First-principles data

Calculations on CsW3Cl9 (P-3) with r²SCAN+U+rVV10 yield a bulk elastic modulus of 17 GPa. With r2SCAN, we obtain for Ag2TiSnS4 (Pmn2_1) a bulk elastic modulus of 40 GPa. Calculations on VMoP2 (P-3m1) with PET-MAD-S 1.6 (machine-learned potential) yield a bulk elastic modulus of 187 GPa. With rVV10, we obtain for wurtzite AlN a bulk elastic modulus of 190 GPa. Measurements on AlN (P63mc) find a bulk modulus of 210.1 GPa (wurtzite, Brillouin scattering). With r2SCAN, we obtain for FeIr3 (I4/mmm) a bulk elastic modulus of 313 GPa. With vdW-DF-cx, we obtain for CuAl3P2Te2 (P-4m2) a bulk elastic modulus of 68 GPa. With r2SCAN, we obtain for orthorhombic CrB a bulk elastic modulus of 285 GPa. Experiment gives it a bulk modulus of 269 GPa (powder, X-ray diffraction under hydrostatic compression). Calculations on YCu4Ge2 (Cmmm) with r2SCAN yield a bulk elastic modulus of 118 GPa. With PBEsol, we obtain for InB3N4 (P-43m) a bulk elastic modulus of 277 GPa. Calculations on Hf3Fe2Cu (P4/mmm) with MACE-MPA-0 (machine-learned potential) yield a bulk elastic modulus of 134 GPa. Calculations on Ba2CaSe3 (P-3m1) with r²SCAN+rVV10 yield a bulk elastic modulus of 44 GPa. With HSE06, we obtain for AgAu4Sn (F-43m) a bulk elastic modulus of 105 GPa. With r2SCAN, we obtain for Ta4AlC2S (P-6m2) a bulk elastic modulus of 207 GPa. Calculations on Ag2GaAlS4 (I-4) with PET-OMAD-S (machine-learned potential) yield a bulk elastic modulus of 70 GPa. Calculations on Ta3Ni20B6 (Fm-3m) with r2SCAN yield a bulk elastic modulus of 265 GPa. With r²SCAN+U, we obtain for Ba8Mn8O23 (Amm2) a bulk elastic modulus of 99 GPa. With r2SCAN, we obtain for NbVFe2Sb2 (Pm) a bulk elastic modulus of 123 GPa. Calculations on Cs2Li3VO4 (Ibam) with r²SCAN+U yield a bulk elastic modulus of 49 GPa. Calculations on MnGe2O6 (C2/c) with r²SCAN+U yield a bulk elastic modulus of 113 GPa. Calculations on CuGaC4P3N (R3m) with PBEsol (remark: doubtful: it relaxed to a cell whose proportions differ from the given one's by over 8%) yield a bulk elastic modulus of 14 GPa. Calculations on Pd3Cu13 (P4/mmm) with r2SCAN yield a bulk elastic modulus of 167 GPa. With PET-MAD-S 1.6 (machine-learned potential), we obtain for TaV6 (I4/mmm) a bulk elastic modulus of 137 GPa. Calculations on HfZr2C3 (P-3m1) with r2SCAN yield a bulk elastic modulus of 235 GPa. With r2SCAN, we obtain for Nd4Mg3Co2 (P2/m) a bulk elastic modulus of 41 GPa.